First-principles data

We ran r2SCAN with independent particles and HSE06's gap, where absorption reaches 1 per μm on tetragonal SrWO4 (geometry optimized with r2SCAN) and found that its calculated optical gap is 6.23 eV.
In experiments on In(OH)3 (Im-3), the band gap is 5.15 eV. When In(OH)3 [R-3] (on the r2SCAN structure) is calculated with G0W0 and the Bethe-Salpeter equation, for the lowest exciton, which may be dark or indirect (remark: estimated for the indirect exciton, with the direct one at 5.29 eV), the calculated optical gap is 5.15 eV.
We ran r2SCAN with independent particles and HSE06's gap, where absorption reaches 1 per μm on Zn2MoO4(SeO3) [P21] (on the r2SCAN structure) and found that its calculated optical gap is 5.36 eV.
As measured, Ba2YGaTe5 (Cmc21) has a band gap of 1.08 eV (powder, diffuse reflectance). When Ba2YGaTe5 [Cmc21] (on the r2SCAN+rVV10 structure) is calculated with G0W0 and the Wannier-Mott model, for the lowest exciton, which may be dark or indirect (remark: with the binding by the Wannier–Mott model), the calculated optical gap is 1.45 eV.
In experiments on LiCl (Fm-3m), the band gap is 9.4 eV (NaCl structure). When rock-salt LiCl [#225] (geometry optimized with r2SCAN) is calculated with G0W0 and the Bethe-Salpeter equation, for the lowest exciton, which may be dark or indirect, the calculated optical gap is 8.61 eV.
When MgAl2O4 spinel (geometry optimized with r2SCAN) is calculated with G0W0 and the Bethe-Salpeter equation, for the lowest exciton, which may be dark or indirect, the calculated optical gap is 8.17 eV.
We ran G0W0 and the Bethe-Salpeter equation, for the lowest exciton, which may be dark or indirect on ZnWO4 [#13] (geometry optimized with r2SCAN) and found that its calculated optical gap is 4.12 eV.